crystal; symmetry; functional; remark; result; lab value
rock-salt ZnSe; -; DFT-LDA; -; atomic volume 17.7 A^3/atom; ZnSe (F-43m): volume 22.76 Å³/atom (diffraction)
La12Ir6In; Im-3; r²SCAN; -; "L* 78; a* value 2; CIE 1976 b* coordinate 5; chroma C* 5"; -
Sc6As2S(10-10); P-62m; r²SCAN; on (10−10), next to Sc; "dissociation barrier of adsorbed NH3 (r2SCAN) 0.62 eV; r2SCAN transition-state energy for NH3 dissociation -0.371 eV; E_ads(dissociated NH3, adjacent fragments, r2SCAN) -2.72 eV"; -
La6Bi5Sb; C2/m; r²SCAN+rVV10; metallic, and in good metals electrons carry most of the heat; "B/G 1.73; longitudinal wave speed cL 3.52 km s⁻¹; transverse wave speed cT 2.01 km s⁻¹; average sound velocity 2.24 km s⁻¹; T_Debye 202 K; minimum phonon thermal conductivity 0.38 W m-1 K-1"; -